DFT results

formula; symmetry; system; functional; remark; result; expt.
Mg14CuSb; P-6m2; -; r²SCAN; -; resistivity times mean free path along worst axis 19.2 ×10⁻¹⁶ Ω m²; -
gamma-germanium monoselenide; -; -; HSE06 + spin-orbit coupling; -; "undoped conductivity over relaxation time (300 K) 0.072 ×10¹⁸ per Ω m s; undoped conductivity over relaxation time (600 K) 1.2 ×10¹⁸ per Ω m s; undoped conductivity over relaxation time (900 K) 3.9 ×10¹⁸ per Ω m s"; -
Ta2RhNi8; C2/m; -; MACE-MPA-0 (machine-learned potential); -; volume 12 Å³ per atom; -
bismuth triselenide; R-3m; -; r2SCAN+rVV10; -; lattice thermal conductivity in its best direction at 300 K by the Boltzmann equation in r2SCAN 2.66 W/(m K); -
Mg2SiO4(100) (olivine structure) with an In(101) overlayer; -; -; r2SCAN+rVV10; this method failed a lab check: a work of adhesion's change between two substrates; "work of separation 0.68 J/m²; work of adhesion (at most twice the metal's surface energy) 0.68 J/m²; contact angle 71 degrees"; -
L12 Pd3Sn; -; -; r²SCAN; -; lattice constant a 4.002 Å; a = 3.978 Å (296 K, powder XRD)
chalcopyrite magnesium silicon arsenide; I-42d; -1.5% equibiaxial strain in (001); r²SCAN; -; lowest optical phonon at the zone centre (negative if imaginary) 83.13 cm⁻¹; -
W2IrPt; Pmmm; -; r²SCAN; -; energy of formation -0.2 eV per atom; -
Co5Ni3(110) surface; Pm-3m; -; r²SCAN; -; surface energy 2.5 J/m²; -
NaTlCaCl4; Imma; -; r2SCAN+rVV10; -; "electrons per atom (filled shells, Tl 6s) 2.0; band centre from the valence band top (filled shells, Tl 6s) -2.88 eV; electrons per atom (filled shells, Tl 6p) 0.7; electrons per atom (filled shells, Cl 3p) 5.7; band centre from the valence band top (filled shells, Cl 3p) -1.98 eV"; -
sodium indate; R-3m; -; revPBE; -; calculated band gap 1.9 eV; band gap = 3.9 eV (powder)
tungsten(V) oxytrichloride; P42/mnm; -; r2SCAN+U+rVV10; -; "calculated least direct gap 1.03 eV; calculated band gap with spin-orbit coupling 0.93 eV"; -